| Crystal | Space group | System | experiment | Theory | Average volume per atom [Å³ per atom] |
|---|---|---|---|---|---|
| YAl3O6 | C2/m | -2.4% biaxial strain in the (001) plane | - | GGA-PBE | 11.3 |
| half-Heusler MgAuSn | F-43m | - | volume 21.95 Å³/atom (diffraction) | PET-OMAD-S (machine-learned potential) | 22.0 |